## Mg2Mn3O8 (space group P63mc)
r²SCAN+U results
magnetization M: 0.7 μ_B/atom

## TiWS2Se2 (space group P-3m1), +1% biaxial strain in the (0001) plane
HISS results
electronic DOS in a window of about ±0.4 eV centered on the Fermi energy: 0.173 states/eV per atom

## Cs3RhF6 (space group C2/m), ε = +2% along [010], all other strain components zero
B3PW91 results
calculated band gap: 4.8 eV

## Hf2V3Pt (space group R-3m)
HSEsol+SOC results
electronic DOS in a window of about ±0.2 eV centered on the Fermi energy: 0.617 states/eV per atom

## Rb3K2OsO6 (space group C2/m)
r2SCAN meta-GGA results
2p-projected electron count per O site in the occupied bands: 5.0
band center ε_2p − E_VBM of occupied O states: -3.24 eV

## Mg2PtIn (space group P63/mmc)
r2SCAN meta-GGA results
nearest-neighbour bond length d(Pt–In): 2.67 Å
nearest-neighbour bond length d(Mg–Pt): 2.77 Å

## Ba3ZnB5O10(PO4) (space group Pmn21)
r2SCAN meta-GGA results
maximum thickness-shear-mode (TSM) coupling coefficient k²: 3.3 %
maximum clamped-film piezoelectric constant e_31,f: 0.39 C/m²
(e_31,f²/ε)_max: 2.0 GPa

## Ca4Ce3PuN8 (space group R-3m)
r2SCAN meta-GGA results
magnetization: 0.19 T

## TaRuIrRh (space group Pmmm)
r2SCAN meta-GGA results
electronic DOS in a window of about ±0.2 eV centered on the Fermi energy: 0.682 states/eV per atom
⟨v_F⟩: 5.042 10⁵ m/s
directionally averaged bare plasma frequency: 6.040 eV
product of resistivity and electron mean free path, averaged over directions: 7.923 10⁻¹⁶ Ω m²

## Fr3NaMn2Cl8 (space group P-3m1)
r²SCAN+U+rVV10 results
hull distance: 46 meV per atom
mass density: 3.97 g/cm³
formation energy per atom including spin-orbit coupling: -1.966 eV per atom

## HfTaN2 (space group Pbcm)
r2SCAN meta-GGA results
calculated band gap: 0.0 eV

## ordered Ge0.8Si0.2C (space group Cm)
MACE-MPA-0 (machine-learned potential) results
remark: without LO-TO splitting
ω_max(Γ): 830 cm⁻¹

## ordered Ba1.5Ca1.5MoN4 (space group P212121)
r2SCAN meta-GGA results
ΔH_f: -1.2 eV per atom

## epsilon1-Cu3Ge (space group Pmmn), +1% biaxial strain in the (010) plane
PET-OMAD-S (machine-learned potential) results
volume: 12 Å³/atom

## Sc4FeAu3 (space group P4/mmm)
r2SCAN meta-GGA results
unscreened plasma frequency: 5.02 eV
rms electron group velocity at E_F: 4.67 ×10⁵ m/s
interconnect figure of merit ρλ: 10.4 ×10⁻¹⁶ Ω m²
lowest plasma frequency ω_p: 4.03 eV
maximum plasma frequency: 5.44 eV
resistivity–mean free path product along the best axis: 8.68 ×10⁻¹⁶ Ω m²

## Ti3Al (space group P63/mmc)
rSCAN results
remark: doubtful: it includes the strain energy of another functional's geometry
ΔH_f: -0.3 eV per atom
measured: formation enthalpy -100 kJ/mol, or -0.26 eV/atom

## MgNiAl2 (space group Pnma)
r2SCAN meta-GGA results
nearest-neighbour bond length d(Ni–Al): 2.42 Å
nearest-neighbour bond length d(Mg–Ni): 2.61 Å

## La2Co2PbGe3Si2 (space group C2)
r2SCAN meta-GGA results
volume: 19 Å³/atom

## La2ReO5 (space group I4/m)
r2SCAN meta-GGA results
wavenumber ν̃ of the most intense IR line: 279 cm⁻¹
band strength A of the most intense IR absorption: 2682 km/mol
IR intensity summed over all modes: 7808 km/mol
maximum polar-mode LO frequency ω_LO: 693 cm⁻¹

## Eu2MgH6 (space group P-3m1)
r2SCAN meta-GGA results
DOS effective mass m_d* of the conduction band: 1.1 m0
300 K effective density of conduction-band states N_C: 2.9e+19 cm^-3
energy difference from the first conduction band to the next with the same spin: 0.55 eV
energy distance to the bottom of the conduction band of opposite spin: 0.35 eV
effective mass (holes): 1.2 m0
m*_DOS,h: 2.3 m0

## ordered CuIn0.5Ga0.5Te2 (space group I-42m), n-type conduction
r²SCAN + SOC results
remark: The undoped crystal's own electrons and holes change the coefficient by 10 μV/K or more up to 10¹⁸ per cm³ at 300 K, up to 10¹⁹ at 600 K and up to 10¹⁹ at 900 K, and the second set's often at heavier doping and lower temperature too. Those values hang on the gap, and on giving electrons and holes the same relaxation time. r2SCAN usually makes a gap too narrow. HSE06 gives these bands a gap of 0.62 eV
peak thermoelectric power factor per relaxation time at 300 K: 3.9 ×10¹⁰ W/(m K² s)
peak thermoelectric power factor per relaxation time at 600 K: 11 ×10¹⁰ W/(m K² s)
peak thermoelectric power factor per relaxation time at 900 K: 23 ×10¹⁰ W/(m K² s)

## Si0.34375Ge0.65625/Si0.71875Ge0.15625Sn0.125 on Ge(001)
HSE06 + SOC results
conduction band lineup (Si0.71875Ge0.15625Sn0.125 measured from Si0.34375Ge0.65625): -0.174 eV
valence band lineup (Si0.34375Ge0.65625 measured from Si0.71875Ge0.15625Sn0.125): 0.140 eV
calculated E_g(Si0.34375Ge0.65625): 0.737 eV
calculated E_g(Si0.71875Ge0.15625Sn0.125): 0.703 eV

## LiCa6Ni3O12 (space group P1)
r2SCAN meta-GGA results
shear elastic modulus: 59 GPa
E: 152 GPa

## NaCdAs (space group Pnma), cadmium vacancy defect (Vac_Cd), growth conditions giving the lowest defect formation energy
r²SCAN with HSE06 band edges results
defect formation energy at the valence band maximum (q = +2): 2.30 eV
defect formation energy at the valence band maximum (q = 0): 1.50 eV
defect formation energy at the valence band maximum (q = -1): 1.52 eV
defect formation energy at the valence band maximum (q = -2): 1.60 eV